DFT results

Cs3MnO3 (P-1), (011) surface, ending in Cs over Cs and Cs, from the bulk band edges
functional: HSE06 hybrid DFT
remark: The ionisation energy lies outside the usual range, so it may be wrong
surface electron affinity χ: -0.68 eV

ZrPt2Ag (I4/mmm)
functional: r2SCAN meta-GGA
N_4d(EF) of Zr in states/(eV·Zr atom): 0.69
N_5d(EF) of Pt in states/(eV·Pt atom): 0.11
N_4d(EF) of Ag in states/(eV·Ag atom): 0.058

Ge4Te3Se (R-3m)
functional: rVV10
remark: doubtful: the gap is so narrow that the bands may be crossed or inverted
calculated energy band gap: 0.02 eV

YMgPt2P2 (P63/mmc)
functional: r2SCAN meta-GGA
wavelength of the dip in reflectivity: 420 nm
reflectance R(λ_dip): 28 %

CsKGe2F6 (Pm)
functional: r2SCAN meta-GGA
highest Γ-point phonon frequency of the simulation cell: 566.3 cm-1
enthalpy of mixing ΔH_mix from the P21/m end members KGeF3 and CsGeF3: 13.60 meV/atom

O3-type sodium ferrite
functional: r2SCAN+U
conduction-band effective mass parallel to the ab plane: 1.6 m₀

Zr3Ti2Zn3 (Immm)
functional: r2SCAN meta-GGA
real part of the dielectric function at 633 nm: 4.3
imaginary part of the relative permittivity at 633 nm: 22

YAg2SbSe4 (P2/m)
functional: r2SCAN shifted to the HSE06 gap
refractive index at 589 nm in a direction 34° from the a axis: 4.35
principal refractive index at 589 nm (axis inclined 13° to c): 5.36
refractive index along the b axis at 589 nm: 5.60

C26H12Te8 (P-1)
functional: rVV10
theoretical density: 3.044 g/cc
mean distance to the closest neighbouring atom: 1.356 angstrom
lattice constant a: 6.540 angstrom
b-axis length: 13.49 angstrom
lattice parameter c: 17.30 angstrom
⟨dNN⟩ (Te site, 2-fold coordination): 2.105 angstrom

aluminum phosphide (P63/mmc)
functional: SG4
remark: without LO-TO splitting
maximum zone-center phonon frequency (no LO-TO splitting): 460 cm-1

Rh2O3(II)-type indium oxide, shear strain of +2.4% between the [001] and [010] directions
functional: TPSS
me*: 0.14 m₀
observed: unstrained In2O3 (Ia-3): electron mass = 0.3 m_e (crystalline)

Sn3P4 (P-43m)
functional: DFT (PBEsol)
lowest ω_opt(Γ) (< 0 if imaginary): 69.78 cm-1

Cu5Mn2(PO4)4(OH)2 (P-1)
functional: r2SCAN+U
volume per atom: 10.6 Å3/atom
observed: volume = 10.56 Å³/atom (diffraction)

Nb4AlC2 (Cmcm)
functional: r2SCAN meta-GGA
Bader volume averaged over Nb sites: 14.8 Å³
Bader volume averaged over Al sites: 15.5 Å³
Bader volume averaged over C sites: 11.8 Å³

Ti3Pt2Ga3 (P-62m)
functional: r2SCAN meta-GGA
interband ε2 at 3 eV: 14
interband ε2 at 5 eV: 13

amorphous Ti0.7Ga0.3O1.85 on monolayer MoTe2
functional: dielectric-dependent PBE0
remark: a learned potential made the glass; this method failed its lab check
calculated electronic band gap of the insulating layer: 5.020 eV